{"compound": "Pt2Al3", "space_group": "P-3m1", "system": "-3% biaxial strain in the (0001) plane", "method": "vdW-DF-C09", "atomic volume [Å³/atom]": 15.7}
{"compound": "nickeline (NiAs)", "space_group": "P6₃/mmc", "system": "(0001) in-plane biaxial strain of -1%", "method": "revPBE", "atomic volume [Å³/atom]": 14.9, "observed": "unstrained NiAs (P63/mmc): volume 14.07 Å³/atom (diffraction)"}
{"compound": "Li3TaO4", "space_group": "I-43m", "method": "HSE06", "calculated minimum direct band gap [eV]": 6.14, "ρ_calc [g/cm^3]": 5.94, "formation energy ΔE_cp relative to the most competing phases [meV/atom]": -19, "observed": "Li3TaO4 (alloy, Fm-3m): smallest direct gap 4.95 eV (diffuse reflectance)"}
{"compound": "enargite-type Cu₃PS₄", "method": "HSE06", "calculated minimum direct band gap [eV]": 2.52, "ρ_calc [g/cm^3]": 4.13, "formation energy ΔE_cp relative to the most competing phases [meV/atom]": -92}